Calculations on the Nb-V-Pt compound NbVPt2 in Cmmm with r2SCAN (remark: The state that began with all its spins parallel has lost its moments, and lies 70 meV per spin above this order in r2SCAN, which is far less than parallel spins do in the model. So its spins don't follow the model, and none of these values can be relied on) yield a Néel temperature of 321 K, a mean-field estimate of the ordering temperature of 718 K, a paramagnetic Curie–Weiss temperature of -597 K, a bandwidth of the spin-wave dispersion of 313 meV and a maximum magnon velocity v_max of 110 km s⁻¹.
With r2SCAN+rVV10, we obtain for indium telluride (InTe) in R3m a shear elastic modulus of 13.5 GPa, a Young's modulus of 33.8 GPa, a lateral contraction ratio ν of 0.25, a density ρ of 5.63 g/cc, a modulus of hydrostatic compression of 21.1 GPa and an AU of 1.1. Experiment gives InTe (I4/mcm) a bulk modulus of 28.7 GPa (high-pressure diffraction). Experiment gives InTe (tetragonal, I4/mcm) a density of 6.29 g/cm³.
With r2SCAN+rVV10, we obtain for InSb4Te7 in P-3m1 an interband ε2 at 3 eV of 17 and an interband ε2 at 5 eV of 2.7.
Calculations on barium vanadium oxide (BaV4O9) in P2/c with r2SCAN+U and PBEsol+U yield a static dielectric constant ε0 of 18.0.